Compound; Space group; Theory; Result; lab value
EuCN2 (europium carbodiimide); Pnma; HSE06; theoretical direct gap Eg^dir 2.50 eV; -
NaBePO4 (sodium beryllium phosphate); I-4; HSE06; "theoretical direct gap Eg^dir 7.84 eV; theoretical E_gap with SO coupling 7.79 eV"; -
GaTiPN4; I-4; HSE06; "theoretical direct gap Eg^dir 3.65 eV; theoretical E_gap with SO coupling 3.39 eV"; -
Ba3Sr2CaTe6; C2/m; HSE06; "theoretical direct gap Eg^dir 2.43 eV; theoretical E_gap with SO coupling 1.98 eV; theoretical minimum direct band gap with spin-orbit coupling 2.16 eV"; -
Ce(SH)2Br; P21/m; HSE06; theoretical direct gap Eg^dir 3.57 eV; -
La2Ti3O9; P21; HSE06; "theoretical direct gap Eg^dir 4.40 eV; theoretical E_gap with SO coupling 4.40 eV"; -
CrOBr (chromium oxybromide); Pmmn; HSE06; theoretical direct gap Eg^dir 3.02 eV; -
TiPoO4; P2/c; r2SCANh; "theoretical direct gap Eg^dir 3.32 eV; theoretical E_gap with SO coupling 2.46 eV; ρ 7.50 g/cm3; E_compound − E_competing phases 10 meV/atom"; -
C16H22Cl6F2N2Sn; P-1; HSE06; "theoretical direct gap Eg^dir 3.81 eV; theoretical E_gap with SO coupling 3.80 eV; theoretical minimum direct band gap with spin-orbit coupling 3.82 eV"; optical gap = 4.24 eV
In3Cr2Br9; P3m1; r2SCAN+U+rVV10; theoretical direct gap Eg^dir 1.38 eV; -
MgSnAsP; I212121; HSEsol; "theoretical direct gap Eg^dir 1.71 eV; theoretical E_gap with SO coupling 1.66 eV; ρ 4.02 g/cm3; E_compound − E_competing phases 10 meV/atom"; -
KBe2MoF8; R-3; HSE06; theoretical direct gap Eg^dir 5.35 eV; -
Ba3Y4O9; R32; HSE06; "theoretical direct gap Eg^dir 4.79 eV; theoretical E_gap with SO coupling 4.79 eV"; Ba3Y4O9 (R3): band gap = 5.59 eV (powder, diffuse reflectance)
C9H21Cl2N3OPt; P-1; r2SCAN+rVV10; "theoretical direct gap Eg^dir 3.10 eV; theoretical E_gap with SO coupling 2.92 eV"; -
Ni3Cu2P8; P-1; HSE06; theoretical direct gap Eg^dir 0.43 eV; -
C12H8Cl2CoN4; Fdd2; HSE06; theoretical direct gap Eg^dir 3.50 eV; -
C4H11NO6P2; P-1; HSE06; "theoretical direct gap Eg^dir 7.65 eV; theoretical E_gap with SO coupling 7.56 eV"; -
alpha-NaFeO2-type SrHfN2; R-3m; HSE06; theoretical direct gap Eg^dir 1.85 eV; -
K2PbHgBr6; R3; HSE06; "theoretical direct gap Eg^dir 2.82 eV; theoretical E_gap with SO coupling 2.03 eV; theoretical minimum direct band gap with spin-orbit coupling 2.65 eV"; -
C8H10O3; P21; HSE06; "theoretical direct gap Eg^dir 3.79 eV; theoretical E_gap with SO coupling 3.43 eV"; -
SrMg2Sb2; P-3m1; HSE06; "theoretical direct gap Eg^dir 2.20 eV; theoretical E_gap with SO coupling 1.27 eV; theoretical minimum direct band gap with spin-orbit coupling 1.98 eV"; -
tetragonal cesium perrhenate; I41/amd; HSE06; "theoretical direct gap Eg^dir 5.89 eV; theoretical E_gap with SO coupling 5.89 eV; theoretical minimum direct band gap with spin-orbit coupling 5.89 eV"; -
SrTeO4; I41/a; HSE06; theoretical direct gap Eg^dir 4.34 eV; -
Ra2H2S; P-3m1; HSE06; "theoretical direct gap Eg^dir 3.35 eV; theoretical E_gap with SO coupling 3.26 eV; theoretical minimum direct band gap with spin-orbit coupling 3.26 eV"; -